tetragonal Ba2CaPbF8 [I4/mmm, no. 139] | r2SCAN | volume 17.5 Å³ per atom
trigonal CsKPbF6 [P3m1, no. 156], -3% (0001) biaxial strain | OFR2 | volume 17.2 Å³ per atom
tetragonal Y2O2Te [I4/mmm, no. 139], under 10 GPa | PBEsol | volume 16.9 Å³ per atom
NiAu2(CN)8·8H2O [P-1] | r2SCAN+rVV10 | volume 11.7 Å³ per atom [lab value: volume 12.43 Å³/atom (293 K, diffraction)]
Al5BiP4 [Pca21] | r2SCAN+rVV10 | volume 22.0 Å³ per atom
cubic double perovskite Sr2AlSbO6 | r2SCAN | volume 11.7 Å³ per atom
rhombohedral CoGaO3 [R-3, no. 148] | r2SCAN+U | volume 9.1 Å³ per atom
Cu2ZnSnS2Se2 [C2] | PBEsol | volume 21.0 Å³ per atom
AuRhTe4 [P2/m] | r2SCAN+rVV10 | volume 26.3 Å³ per atom
tetragonal HfZrTi2As2 [I4mm, no. 107], under 2.5 GPa | r2SCAN | volume 17.2 Å³ per atom
rhombohedral Fe2Ni2Al [R-3m, no. 166] | r2SCAN | volume 11.6 Å³ per atom
tetragonal Ti4Ni15Zn [P4/mmm, no. 123] | r2SCAN | volume 11.3 Å³ per atom